Computed values

| compound | space group | system | experimental value | theory | remark | result |
|---|---|---|---|---|---|---|
| AgTi4(PO4)6 | No. 2 | - | - | r²SCAN | - | EFG tensor eigenvalue V_zz for Ag -15.0 ×10²¹ V/m²; Ag quadrupolar asymmetry parameter η_Q 0.68 |
| (021) Ca2ZrO4 surface | No. 26 | - | - | r²SCAN | - | γ_surf 1.30 J m⁻² |
| YSc3O6 | Ia-3 | Sc vacancy | - | r2SCAN with HSE06 band edges | - | E_ZPL (electron capture, initial charge -2) 3.66 eV; reorganization energy for electron capture by the q = -2 defect 1.19 eV; avg. phonon energy (e⁻ capture at q = -2) 55 meV; lower limit on the Huang–Rhys factor for electron capture by a center of charge -2 21.4; classical electron capture barrier for charge state -2 1.28 eV; E_em (radiative e⁻ capture, initial charge -2) 2.47 eV |
| Na3NdTb2Se6 | C2/m | - | - | r2SCAN+rVV10 | - | electron band mass 0.49 m_e |
| BaH4O2Br2 | No. 15 | neutral V_{H} (site 2 of 2), 36-atom supercell, referenced to the pure elements | - | LDA | doubtful: it includes the strain energy of another functional's geometry | defect formation energy 2.97 eV |
| BaPdSi | No. 14 | - | - | r²SCAN | - | modulus of the palladium nuclear quadrupole coupling e²Qq/h 188 MHz; highest NQR transition frequency for Pd 54.0 MHz; EFG tensor eigenvalue V_zz for Si -3.11 ×10²¹ V/m²; Si quadrupolar asymmetry parameter η_Q 0.86 |
| HfTiCoRh | F-43m | - | - | r²SCAN | - | density of states at the Fermi level with spin-orbit coupling 0.65 per eV per atom; E_coh with spin-orbit coupling 5.72 eV/atom |
| TaHfMoRh | P4mm | - | - | HSE06 | - | ΔE_f -0.55 eV/atom |
| GaVO3 | No. 63 | - | - | r2SCAN+U | - | elastic shear modulus 92.9 GPa; elastic modulus 242 GPa; negative ratio of transverse to axial strain 0.30; ρ_calc 5.55 g/cm^3; K 204 GPa; universal anisotropy index A^U 0.80 |
| Ca2RuO4 (dicalcium ruthenate) | No. 64 | - | - | r²SCAN | - | avg. spin mag. moment per Ru (own + induced) 1.99 μB |
| TiN | P63/mmc | - | TiN (phase not stated): band gap = 0 eV (metallic, no gap) | MS2 | - | calculated bandgap energy 0.00 eV |
| Sc6AlBi2 | P-62m | - | - | r²SCAN | - | T_C 484 K; mean-field estimate of the ordering temperature 725 K; Curie–Weiss temperature 705 K; energy span of the magnon dispersion 794 meV |
| L12 TaIr3 | No. 221 | - | volume = 14.70 Å³/atom (diffraction) | r²SCAN | - | volume 14.8 A^3/atom |
| SrZn2O3 | No. 71 | (001) biaxial strain, ε = -3% | - | MACE-MPA-0 (machine-learned potential) | - | volume 12.4 A^3/atom |
| RbCaInTe3 | No. 63 | - | - | r2SCAN+rVV10 | - | mean net atomic charge of Rb from Bader analysis 0.81 e; mean net atomic charge of Ca from Bader analysis 1.47 e; mean net atomic charge of In from Bader analysis 0.74 e; mean net atomic charge of Te from Bader analysis -1.01 e |
| Bi2S6O21 | P-1 | - | - | r2SCAN shifted to the HSE06 gap+SOC | - | E_onset (direct absorption, α = 1/μm) 4.94 eV; calculated blueshift of the absorption onset from the bandgap 0.05 eV; E_onset (direct absorption, α = 10/μm) 5.09 eV; direct-transition absorption coefficient α(589 nm) 0.00 per μm; ideal PCE at 0.5 μm absorber thickness (direct transitions only) 0.0 % |
| CuZn2AlS4 | No. 121 | V_{Al}, Δμ at the growth limit of lowest defect ΔH_f | - | r2SCAN with HSE06 band edges | - | formation energy in the +2 charge state with the Fermi level at the valence band maximum 2.16 eV; formation energy in the 0 charge state with the Fermi level at the valence band maximum 2.42 eV; formation energy in the -2 charge state with the Fermi level at the valence band maximum 4.62 eV; formation energy in the -3 charge state with the Fermi level at the valence band maximum 6.69 eV |
| Rb3PrPm2Te6 | C2/m | - | - | r2SCAN+rVV10 | 4f levels left out | hull distance 0.0 meV/atom; ρ_calc 5.19 g/cm^3; E_form (SOC) -1.658 eV/atom |
| ReSeS (rhenium selenide sulfide) | No. 2 | - | - | r2SCAN+rVV10 shifted to the HSE06 gap | - | calculated blueshift of the absorption onset from the bandgap 0.05 eV; E_onset (direct absorption, α = 10/μm) 2.25 eV; direct-transition absorption coefficient α(589 nm) 5.7 per μm; ideal PCE at 0.5 μm absorber thickness (direct transitions only) 28.3 % |
| Mo5CrGa2 | No. 115 | - | - | r²SCAN | - | incompressibility 217 GPa |
| AgPt2Te3 | No. 164 | - | - | r²SCAN | - | plasma frequency ω_p 1.26 eV; rms band velocity at the Fermi level 3.08 ×10⁵ m/s; figure of merit ρ_0λ 124 ×10⁻¹⁶ Ω m²; minimum plasma energy ħω_p 1.07 eV; largest principal plasma frequency 1.34 eV; ρλ along the most favorable axis 116 ×10⁻¹⁶ Ω m² |
| Sc3AgN | No. 221 | - | - | r²SCAN | - | shortest Sc–N distance 2.21 angstrom; shortest Sc–Ag distance 3.13 angstrom |
| Y2RuRhGe2 | No. 26 | - | - | r²SCAN | - | interband contribution to ε_2 at 0.5 eV 48; interband contribution to ε_2 at 0.75 eV 30; interband contribution to ε_2 at 1 eV 28; interband contribution to ε_2 at 1.25 eV 26; interband contribution to ε_2 at 1.5 eV 21; interband contribution to ε_2 at 2 eV 16 |
| Ti4PN2S | No. 187 | - | - | GGA-PBEsol | - | ΔE_f -1.68 eV/atom |
| Cs3RbV2Br9 | C2/m | - | - | r2SCAN+U+rVV10 | - | shortest V–Br distance 2.52 angstrom; shortest Rb–Br distance 3.19 angstrom; shortest Cs–Br distance 3.77 angstrom |
| La3Pt4Si2 | No. 12 | - | - | r²SCAN | - | elastic shear modulus 30.3 GPa; elastic modulus 83.3 GPa; negative ratio of transverse to axial strain 0.38; ρ_calc 10.3 g/cm^3; K 108 GPa; universal anisotropy index A^U 0.50 |
| CaMg2Au | No. 63 | - | - | PBEsol+SOC | - | intrinsic resistivity at 300 K 16.0 uOhm cm |
| AgHgRhCl6 | No. 163 | - | - | r²SCAN | - | hull distance 21 meV/atom; E_coh 2.62 eV/atom; ρ_calc 4.92 g/cm^3; E_form (SOC) -0.775 eV/atom |
| NaAm3TaO6 | R-3c | - | - | r²SCAN | - | modulus of the tantalum nuclear quadrupole coupling e²Qq/h 93.7 MHz; highest NQR transition frequency for Ta 18.6 MHz; EFG tensor eigenvalue V_zz for O -1.04 ×10²¹ V/m²; O quadrupolar asymmetry parameter η_Q 0.67; modulus of the oxygen nuclear quadrupole coupling e²Qq/h 0.642 MHz; highest NQR transition frequency for O 0.180 MHz |
| CsKMoOF5 | No. 44 | (010) biaxial strain, ε = +1% | - | SevenNet-l3i5 (machine-learned potential) | - | volume 21.8 A^3/atom |
| ordered AgScTe1.5Se0.5 | No. 7 | - | - | v2-sregTM | - | calculated bandgap energy 1.68 eV |
| La4Al2O9 | No. 14 | La_{i} | - | HSE06 | - | (3+/2+) charge transition level above the VBM 4.26 eV; (3+/2+) charge transition level below the CBM 1.45 eV; (2+/1+) charge transition level above the VBM 4.75 eV; (2+/1+) charge transition level below the CBM 0.97 eV; (1+/0) charge transition level above the VBM 5.14 eV; (1+/0) charge transition level below the CBM 0.58 eV |